First-principles data

compound & symmetry & system & theory & remark & result & lab value \\
\hline
Sb2Se3 & C2/m & holes & r2SCAN + SOC & The undoped crystal's own electrons and holes change the coefficient by 10 μV/K or more up to 10¹⁸ per cm³ at 600 K and up to 10¹⁹ at 900 K, and the second set's often at heavier doping and lower temperature too. Those values, of which some even have their sign reversed, hang on the gap, and on giving electrons and holes the same relaxation time. r2SCAN usually makes a gap too narrow. HSE06 gives these bands a gap of 0.75 eV & peak τ-scaled power factor σS²/τ at 600 K 41 ×10¹⁰ W/(m K² s); peak τ-scaled power factor σS²/τ at 900 K 58 ×10¹⁰ W/(m K² s) & - \\
AuCs$_{2}$F$_{6}$ & C2/m & - & r²SCAN & - & V$_{zz}$(Cs) -1.61 ×10²¹ V/m²; electric field gradient asymmetry η at the cesium nucleus 0.26; absolute value of the nuclear quadrupole coupling constant of cesium 0.134 MHz; highest-frequency Cs NQR line 0.028 MHz & - \\
Sc2S3 & P-1 & - & r2SCAN + SOC & - & intrinsic electrical conductivity divided by the relaxation time at 900 K 0.00074 ×10¹⁸ per Ω m s & - \\
HfCrRuAl & F-43m & spins up-up-down-down & r²SCAN & - & largest single-site spin moment (m$_{max}$) 2.829 μB; ΔE relative to the FM-initialised state 205.3 meV per Cr atom & - \\
CaSO4 & I41/amd & - & r²SCAN & - & bulk modulus B$_{0}$ 81 GPa & CaSO4 (Cmcm): bulk modulus = 54.9 GPa (295 K, Voigt-Reuss-Hill average of measured elastic constants) \\
C$_{3}$Mg$_{2}$ & Pnnm & at 600 K & r²SCAN & - & median free path ℓ of the phonons that carry heat 25 nm; median heat-carrier speed 4.3 km s⁻¹; median lifetime of the phonons responsible for heat conduction 5.2 ps & - \\
gallium arsenide (110)/AlGaAs$_{2}$(100) [zincblende (110)], coincidence cell 3 & - & - & r2SCAN+rVV10 with dielectric-dependent hybrid r2SCAN band edges & this method missed its lab check & valence band offset (GaAs relative to AlGaAs$_{2}$) 0.30 eV; conduction band offset (GaAs relative to AlGaAs$_{2}$) -0.21 eV & the interface of GaAs with Ga0.5Al0.5As: valence band offset = 210 meV, or 0.21 eV (GaAs's edge is the higher, deduced from modulation-doped p-channel heterojunction) \\
Cu8Co & I4/mmm & - & GGA-PBEsol & - & density of electronic states g(E) within roughly 0.2 eV on either side of the Fermi level 0.713 states/eV per atom; DOS spin polarization near E$_{F}$ -56.62 %; Voigt–Reuss–Hill shear modulus 63.16 GPa; Young's modulus (Voigt–Reuss–Hill average) 168.9 GPa; elastic stiffness c11 282.2 GPa; elastic stiffness c12 84.37 GPa & - \\
GeO$_{8}$Zr$_{3}$ & I$\bar{4}$2m & Er substituting for Zr (4-fold site), 1 in 12 & SCAN+rVV10 & - & net μ$_{spin}$ per cell 4 μB; largest single-site spin moment (m$_{max}$) 3.245 μB & - \\
Ca$_{2}$Ga$_{2}$S$_{3}$Se$_{2}$ & P$\bar{3}$m1 & - & r2SCAN + SOC & - & SOC-induced valence-band spin splitting 0.00 meV; α (VB spin splitting) 0.00 eV Å; spin splitting of the conduction band 0.00 meV; linear spin-splitting coefficient of the conduction band 0.00 eV Å & - \\
C$_{16}$H$_{11}$BrO & Pc & - & r2SCAN+rVV10 & - & first-neighbor distance r(C–H) 1.08 Å; first-neighbor distance r(C–O) 1.23 Å; C–C nearest-neighbor distance 1.35 Å; first-neighbor distance r(C–Br) 1.90 Å & - \\
Ag$_{3}$Ca$_{2}$Ga$_{4}$In & P$\bar{4}$m2 & - & r²SCAN & - & DOS(E$_{F}$) 0.40 per eV per atom & - \\